Computed values

kesterite ZnCu2GeS4 [I-4] (+3% biaxial strain in the (110) plane, other dimensions held) was studied in r2SCAN (remark: without LO-TO splitting), where its top zone-centre optical mode equals 340 cm-1. Within r2SCAN+rVV10, rhombohedral InAgSe2 [R3m] (remark: has imaginary modes; without LO-TO splitting) is found to have a top zone-centre optical mode of 228 cm-1. Experiment gives InAgSe2 (I-42d) a highest zone-centre phonon of 219 cm⁻¹ (single crystal, polarised far-infrared reflectivity at room temperature). cubic AlNiFeTi [F-43m] (+1.5% biaxial strain in the (001) plane) was studied in PET-OMat-S (machine-learned potential) (remark: without LO-TO splitting), where its top zone-centre optical mode equals 343 cm-1. orthorhombic Cd2BaO3 [Immm] was studied in HSE06 (remark: without LO-TO splitting), where its top zone-centre optical mode equals 414 cm-1. Within BEEF-vdW, antiperovskite SnSr3O (remark: without LO-TO splitting) is found to have a top zone-centre optical mode of 240 cm-1. Within PET-MAD-S 1.6 (machine-learned potential), tetragonal ordered RbMgP0.5Sb0.5 [P4mm] (remark: without LO-TO splitting) is found to have a top zone-centre optical mode of 296 cm-1. cubic Cr4CuAgSe8 [F-43m] was studied in r2SCAN (remark: without LO-TO splitting), where its top zone-centre optical mode equals 270 cm-1. Within HSE06, tetragonal TaCuNa2S4 [I-42m] (remark: without LO-TO splitting) is found to have a top zone-centre optical mode of 434 cm-1.